CaGd4O7 in C2/m | r²SCAN | bulk elastic modulus: 132 GPa
Ti2AlSi2 in Pmmn | r²SCAN | volumetric mass density: 4.00 g cm⁻³ | decomposition energy (negative if stable): 48 meV/atom | E_coh: 5.07 eV/atom | D(EF): 0.51 per eV per atom
ordered HgS0.8Te0.2 in I-4 | GGA-PBEsol | calculated energy gap: 0.0 eV
AgHfO5V in C2/c | r²SCAN | me*: 1.60 m0
Ba2Ga2Si2Sr in Immm | r²SCAN | interband part of Im ε(ω) at a photon energy of 0.5 eV: 5.5 | interband part of Im ε(ω) at a photon energy of 0.75 eV: 9.7 | interband part of Im ε(ω) at a photon energy of 1 eV: 12 | interband part of Im ε(ω) at a photon energy of 1.25 eV: 13 | interband part of Im ε(ω) at a photon energy of 1.5 eV: 12 | interband part of Im ε(ω) at a photon energy of 2 eV: 14
Li2ZnSnS4 in Pc | r²SCAN | mean atomic volume: 21 Å³ per atom
Be2F5Rb in C2 | r²SCAN | ⟨q_Bader⟩(Rb): 0.93 e | ⟨q_Bader⟩(Be): 1.78 e | ⟨q_Bader⟩(F): -0.90 e
ZrVAl2 in P4/mmm | r²SCAN+SOC | E_form: -0.3 eV/atom
amorphous Sn80In20 oxide | r²SCAN+rVV10 (remark: a learned potential made the glass; this method failed its lab check; its conductivities tend to be low) | Allen-Feldman thermal conductivity at 100 K: 0.422 W/(m·K) | Allen-Feldman thermal conductivity at 150 K: 0.565 W/(m·K) | Allen-Feldman thermal conductivity at 200 K: 0.665 W/(m·K) | Allen-Feldman thermal conductivity at 250 K: 0.737 W/(m·K) | Allen-Feldman thermal conductivity at 400 K: 0.849 W/(m·K) | Allen-Feldman thermal conductivity at 500 K: 0.883 W/(m·K)
GeIn2SiSr in P3m1 | r²SCAN | In 5s orbital occupancy per atom: 1.0 | indium 5s band centre (filled states only, Fermi level at zero): -6.34 eV | In 5p orbital occupancy per atom: 1.9 | indium 5p band centre (filled states only, Fermi level at zero): -4.21 eV | Ge 4s orbital occupancy per atom: 1.4 | germanium 4s band centre (filled states only, Fermi level at zero): -8.40 eV
AlTaTi in Pnma | r²SCAN | ρλ product along the least favorable axis: 30.3 ×10⁻¹⁶ Ω m²
C10H10CdCl2N2 in P2_1/c | r²SCAN+rVV10 | N 2p orbital occupancy per atom: 3.6 | band center ε_2p − E_VBM of occupied N states: -3.96 eV | H 1s orbital occupancy per atom: 0.7 | band center ε_1s − E_VBM of occupied H states: -5.60 eV | Cd 4d orbital occupancy per atom: 10 | band center ε_4d − E_VBM of occupied Cd states: -6.20 eV
Ba2IrO4 in I4/mmm, -1% biaxial strain in the (001) plane | GGA-PBEsol | mean atomic volume: 15 Å³ per atom
ReC2O2I2 in R-3 | r²SCAN+rVV10 | Weiss constant θ: -55 K
rock-salt NaCl in Fm-3m | vdW-DF2 | E_form: -2.1 eV/atom; vs lab value: formation enthalpy -411 kJ/mol (298 K, thermochemical table)
Eu in Im-3m | r²SCANh (remark: in the listed cell's axes, as a mean over any domains of the calculated Cmme structure) | elastic stiffness coefficient c11: 22.3 GPa | elastic stiffness coefficient c12: 10.0 GPa | elastic stiffness coefficient c13: 10.0 GPa | elastic stiffness coefficient c33: 22.3 GPa | elastic stiffness coefficient c44: 16.7 GPa | elastic stiffness coefficient c66: 16.7 GPa
wurtzite-stannite Cu2CdGeS4 in Pmn21 | r²SCAN | Raman shift Δν̃ of the most intense peak: 337 cm^-1 | area percentage of the strongest Raman peak: 54 | Raman efficiency (strongest line): 15000 ×10⁻⁹ per cm per sr | sum of the scattering efficiencies of all Raman lines: 28000 ×10⁻⁹ per cm per sr | average electronic permittivity εel: 7.82
CGe2Si4Sn in Pm | PET-OMAD-S (machine-learned potential) (remark: without LO-TO splitting) | highest optical phonon frequency at Γ: 734 cm^-1
CrRu8TiV6 in Pm-3m, double counting: fixed, bands: r2scan, kelvin: 600 | r²SCAN+DMFT at 600 K with a fixed double counting | magnetic-ion contribution to the states at the poorer edge of the DMFT gap (0 if there is no gap or a wide band sets it): 0.00 %
NaSrPt6B2 in P6/mmm | r²SCAN | Vzz(Na): 2.94 ×10²¹ V/m² | EFG asymmetry (Na): 0.00 | modulus of the sodium nuclear quadrupole coupling e²Qq/h: 7.39 MHz | Na NQR frequency ν_NQR (highest line): 3.69 MHz | Vzz(Sr): 12.1 ×10²¹ V/m² | EFG asymmetry (Sr): 0.00
OTiY in P4/nmm | r²SCAN | mean atomic volume: 15 Å³ per atom
Ba2Nb5O9(001)/Zn2SnO4(010) [spinel (110)] interface | r²SCAN+rVV10 | shortest nearest-neighbor distance across the interface: 2.54 angstrom | interface dipole: -2.33 eV
Ca3Hf4O12Sr in Pm | r²SCAN, an upper bound | ferroelectric double-well depth: 51.7 meV/atom | ferroelectric switching barrier: 51.7 meV/atom
1L-MoTe2 on a Fe(110) electrode | r²SCAN+rVV10 | work of adhesion W_adh for rigid separation: 1.46 J m⁻² | vertical distance between the monolayer and the surface: 2.46 angstrom | WF of the contact: 5.00 eV | sheet-induced vacuum level shift: -0.670 eV
La18.18Hf18.18O63.64 glass, interstitial hydrogen (H_i), mean over sites | HSE (remark: this method failed its lab check; a learned potential made the glass; the carrier often lies away from the defect) | ε(0/+1) − Ev: 4.67 eV | Ec − ε(0/+1): 0.66 eV | ε(-1/0) − Ev: 2.55 eV | Ec − ε(-1/0): 2.78 eV
C6H26N4O10S2 in P-1 | r²SCAN+SOC | SOC-induced valence-band spin splitting: 0.00 meV | α (VB spin splitting): 0.00 eV Å | CB spin splitting: 0.00 meV | spin-splitting parameter α of the conduction band: 0.00 eV Å
Ag4GaMg3 in R-3m | r²SCAN | bulk elastic modulus: 77 GPa
Ag2Au3Sn2 in C2/m, indium replacing silver (In_Ag), 1 in 8 | N12 | mean density of states in a window of roughly ±0.4 eV centred on EF: 0.309 states/eV per atom
inverse perovskite CInTi3 | r²SCAN | interband part of Im ε(ω) at a photon energy of 3 eV: 12 | interband part of Im ε(ω) at a photon energy of 5 eV: 12
F8KTl2 in C2/m | r²SCAN | me*: 5.20 m0
amorphous Hf73Al27 oxide | r²SCAN+rVV10 (remark: a learned potential made the glass) | minimum thermal conductivity at 300 K (Cahill-Pohl model): 0.99 W/(m·K) | Cahill–Pohl κ_min in the high-temperature limit: 1.1 W/(m·K) | longitudinal sound speed cL: 5.11 km s⁻¹ | transverse speed of sound: 2.70 km s⁻¹
AgBi3 in R-3m, (10-14) surface plane | r²SCAN+rVV10 | vacuum work function: 4.2 eV